Values from experiment

PuOI (PbFCl type, P4/nmm, Z = 2) | experimental | conventional cell volume 148.6 Å³, or 24.77 Å³ per atom
K2MnTe2 (Ibam, Z = 4, diffraction) | experimental | conventional cell volume 724.9 Å³, or 36.25 Å³ per atom
PuNi2 (Fd-3m, 24 atoms per cell, diffraction) | experimental | conventional cell volume 367.1 Å³, or 15.29 Å³ per atom
ThSb2 (Fe2As type, P4/nmm, 6 atoms per cell) | experimental | conventional cell volume 173.5 Å³, or 28.92 Å³ per atom
BaSrFe4O8 (trigonal, P-31m, Z = 1, XRD Rietveld refinement) | experimental | conventional cell volume 208 Å³, or 14.86 Å³ per atom
Sr2SnH8O8 (P21/c, 38 atoms per cell, diffraction) | experimental | conventional cell volume 374.7 Å³, or 9.86 Å³ per atom
Ba4TiAs4 (P-43n, Z = 8, diffraction) | experimental | conventional cell volume 2443 Å³, or 33.94 Å³ per atom
NaLaO2 (α-LiFeO2 type, I41/amd, 16 atoms per cell) | experimental | conventional cell volume 260.1 Å³, or 16.26 Å³ per atom
AuTbCu4 (AuBe5 type, F-43m, Z = 4) | experimental | conventional cell volume 369.4 Å³, or 15.39 Å³ per atom
ZrCoF6 (R-3, hexagonal axes, 24 atoms per cell, diffraction) | experimental | conventional cell volume 361.8 Å³, or 15.07 Å³ per atom
TlH2C6S4I4N2 (Pnma, Z = 4, 120 K, diffraction) | experimental | conventional cell volume 1682 Å³, or 22.13 Å³ per atom
K2PbNi(NO2)6 (Fm-3, 88 atoms per cell) | experimental | conventional cell volume 1174 Å³, or 13.34 Å³ per atom